Calculated properties

fluorcaphite (Ca4FO12P3Sr) (300 K) was studied in DFT-r2SCAN, where its 50% quantile of the κL-weighted phonon frequency distribution for a 100 nm grain size equals 65 1/cm and its 90% quantile of the κL-weighted phonon frequency distribution for a 100 nm grain size equals 227 1/cm. As2Cs2Te5 (P-1) was studied in r²SCAN+rVV10, where its Cs 5p electron count per atom (filled states) equals 6.0, its occupied Cs 5p band center relative to the valence band maximum equals -8.78 eV, its As 4s electron count per atom (filled states) equals 1.9, its occupied As 4s band center relative to the valence band maximum equals -10.90 eV, its As 4p electron count per atom (filled states) equals 3.1 and its occupied As 4p band center relative to the valence band maximum equals -3.74 eV. Within r²SCAN+rVV10 with HSE06 band edges, Er on Cu's site in Cu2Al2Te3Se (C2) (remark: further charges may be stable) is found to have an emission bandwidth at room temperature for electron capture by a center of charge +2 of 0.35 eV. Within DFT-HSE06, Gd2PuO6 (P-3m1) is found to have a calculated Eg of 1.57 eV. the copper cobalt selenide Cu3Co3Se8 (R-3m) was studied in DFT-r2SCAN, where its PDOS(EF) of copper 3d orbitals per eV per atom of Cu equals 0.34, its PDOS(EF) of cobalt 3d orbitals per eV per atom of Co equals 0.43 and its PDOS(EF) of selenium 4p orbitals per eV per atom of Se equals 0.52. AgSSe (P2/m) was studied in DFT-r2SCAN, where its absorptive part of the interband relative permittivity at 3 eV equals 4.6 and its absorptive part of the interband relative permittivity at 5 eV equals 4.4. Sc2Ni7 intermetallic (P6_3/mmc) was studied in DFT-r2SCAN, where its Sc 3d electron count per atom (filled states) equals 1.9, its occupied Sc 3d band center relative to the Fermi level equals -2.48 eV, its Ni 3d electron count per atom (filled states) equals 8.9 and its occupied Ni 3d band center relative to the Fermi level equals -2.11 eV. AsAuSi (R3m) (under uniaxial strain of -1.5% in the [11-20] direction) was studied in DFT-PBEsol, where its E_strain equals 1.518 meV per atom and its tension-positive uniaxial stress equals -1.482 GPa. Within DFT-r2SCAN, the C15 CaNi2 (111) surface (Fd-3m) (top layer Ni, then Ca) is found to have a workfunction of 3.15 eV. As4GeIn2Zn (I-42m) (fixed ZnIn2SnAs4 cell) was studied in DFT (LDA), where its calculated Eg equals 0.00 eV. Within r²SCAN shifted to the HSE06 gap, Na2ZnCl4 (Pnma) is found to have a real part of the refractive index for E ∥ a at 589 nm of 1.62, a n (E ∥ b, λ = 589 nm) of 1.62 and a refractive index along the c axis at 589 nm of 1.64. MnFeS2 (P-4m2) (at 300 K) was studied in r²SCAN+rVV10, where its median mean free path of heat-carrying phonons equals 51 nm, its median phonon group velocity (heat-carrying modes) equals 2.8 km/s and its median phonon lifetime (heat-carrying modes) equals 20 ps. Cl4CrCs2F2 (C2/m) was studied in r²SCAN+U+rVV10, where its Cs 5p electron count per atom (filled states) equals 6.0, its occupied Cs 5p band center relative to the valence band maximum equals -5.98 eV, its Cr 3d electron count per atom (filled states) equals 4.0, its occupied Cr 3d band center relative to the valence band maximum equals -2.90 eV, its Cl 3p electron count per atom (filled states) equals 5.5 and its occupied Cl 3p band center relative to the valence band maximum equals -1.32 eV. Within r²SCAN with spin–orbit coupling, p-type carriers in chalcopyrite lithium gallium telluride (I-42d) is found to have a Seebeck coefficient α for a doping density of 1e+18/cm³ at 600 K of 554 uV/K, a Seebeck coefficient α for a doping density of 1e+19/cm³ at 600 K of 361 uV/K, a Seebeck coefficient α for a doping density of 1e+20/cm³ at 600 K of 197 uV/K and a Seebeck coefficient α for a doping density of 1e+21/cm³ at 600 K of 78 uV/K. MnNd4OSe6 (P6_3mc) was studied in DFT-HSE06, where its electronic dielectric constant equals 7.62, its real part of the refractive index equals 2.76, its optical birefringence equals 0.042, its R (below Eg) equals 0.219 and its electronic polarisability equals 46.7 Å³ per formula unit. Br4Cl2PtTl2 (C2/m) was studied in r²SCAN with spin–orbit coupling, where its r2SCAN band gap with spin-orbit coupling equals 1.23 eV. Within DFT-r2SCAN, AsCu3S2Se2 (C2) is found to have a density of 5.14 g/cc, a ΔE vs. competing phases of 24 meV per atom and a cohesive energy of 3.42 eV atom⁻¹. tetrapalladium sulfide (P-42_1c) was studied in DFT-r2SCAN, where its density equals 10.20 g/cc, its ΔE vs. competing phases equals -2 meV per atom, its cohesive energy equals 4.09 eV atom⁻¹ and its total density of states (TDOS) at EF equals 0.49 per eV per atom. In the lab, it shows a density of 10.27 g/cm³ (single crystal, 298 K). Pb2YUO8 (Cmmm) was studied in DFT-r2SCAN, where its volume per atom equals 15.0 Å3/atom. Sc3Au2Ga3 intermetallic (P-62m) was studied in DFT-r2SCAN, where its reflectance at 450 nm equals 46 %, its reflectance at 550 nm equals 53 %, its reflectance at 633 nm equals 59 % and its reflectance at 650 nm equals 61 %. Zr3Ni4Bi4 (I-42m) (at 600 K) was studied in DFT-r2SCAN, where its 50% quantile of the κL-weighted phonon frequency distribution for a 100 nm grain size equals 51 1/cm and its 90% quantile of the κL-weighted phonon frequency distribution for a 100 nm grain size equals 110 1/cm. V2Ni2Pd intermetallic (P4/mbm) was studied in DFT-r2SCAN, where its volume per atom equals 12.6 Å3/atom. C6H4BrNO3 (P21/c) was studied in r²SCAN+rVV10, where its electron band mass equals 3.10 mₑ. vanadium(V) oxide (C2/m) was studied in r²SCAN+rVV10, where its volume per atom equals 11.3 Å3/atom. When V2O5 (Pmmn) is measured, the volume is 12.91 Å³/atom (diffraction).